* orthorhombic Ra₂MgAs₂ [Ibam, No. 72]: r²SCAN+rVV10 shifted to the HSE06 gap long-wavelength limit of the optical refractive index n∞ 2.85, electronic part of the relative permittivity (εel) 8.11, refractive index at a wavelength of 589 nm 3.47, optical birefringence (λ → ∞) 0.126, 589 nm birefringence 0.246, E_onset (direct absorption, α = 1/μm) 1.42 eV
* defect pyrochlore lead metastannate: r²SCAN ΔHf -1.46 eV atom⁻¹
* tetragonal Sr₄BiNTe [I4mm, No. 107]: r²SCAN+SOC (remark: The undoped crystal's own electrons and holes change the coefficient by 10 μV/K or more up to 10¹⁸ per cm³ at 900 K, and the second set's often at heavier doping and lower temperature too. Those values hang on the gap, and on giving electrons and holes the same relaxation time. r2SCAN usually makes a gap too narrow. HSE06 gives these bands a gap of 0.94 eV) intrinsic electrical conductivity in the a direction divided by the relaxation time at 600 K 0.0036 ×10¹⁸ per Ω m s, intrinsic electrical conductivity in the a direction divided by the relaxation time at 900 K 0.070 ×10¹⁸ per Ω m s, intrinsic c-axis conductivity per unit relaxation time (σc/τ) at T = 600 K 0.0012 ×10¹⁸ per Ω m s, intrinsic c-axis conductivity per unit relaxation time (σc/τ) at T = 900 K 0.023 ×10¹⁸ per Ω m s
* tetragonal LaCrAsO [P4/nmm, No. 129]: r²SCAN+SOC magnetocrystalline anisotropy K 0.32 MJ/m³, MAE 0.15 meV per magnetic atom
* Sc6Ni8Ru8Si7 [Fm-3m]: r²SCAN magnetic moment per atom 0.00 μ_B/atom
* tetragonal Ba₅Zn₂In [I4/mcm, No. 140]: r²SCAN elastic stiffness constant C11 25.6 GPa, elastic stiffness constant C12 15.4 GPa, elastic stiffness constant C13 12.9 GPa, elastic stiffness constant C33 27.3 GPa, elastic stiffness constant C44 11.4 GPa, elastic stiffness constant C66 6.6 GPa
* monoclinic Na₂Np₂O₇ (sodium dineptunate) [P2₁/c, No. 14]: r²SCAN shifted to the HSE06 gap refractive index n along [010] at λ = 589 nm 2.01, refractive index (589 nm, nearly ⊥ ab plane) 2.04, 589 nm refractive index along an indicatrix axis inclined at 3° to a 2.04
* CdSb-type ZnAs(010)/fluorite-type HgF₂(110): r²SCAN+rVV10 work of separation W_sep 1.66 J/m2, shortest distance across the interface 1.96 Å
* InGe2As [I-42d], start: HSE06: G0W0 from HSE06 with spin-orbit coupling class margin from G₀W₀ quasiparticle energies 0.10 eV, signed inversion gap at the G0W0 level (negative when bands are inverted) -0.10 eV, lasting inversion energy from one-shot GW -0.10 eV
* tetragonal Zn₂InPN₄ [I4̄, No. 82]: PBEsol ΔHf -0.39 eV atom⁻¹
* perovskite calcium hafnium sulfide, conduction electrons: r²SCAN+SOC thermopower at 900 K for a doping level of 1e+18 cm⁻³ -715 μV/K, thermopower at 900 K for a doping level of 1e+19 cm⁻³ -517 μV/K, thermopower at 900 K for a doping level of 1e+20 cm⁻³ -321 μV/K, thermopower at 900 K for a doping level of 1e+21 cm⁻³ -134 μV/K
* famatinite Cu3SbS4 [I-42m]: r²SCAN volume 19.3 Å³/atom [experiment: volume 19.49 Å³/atom (diffraction)]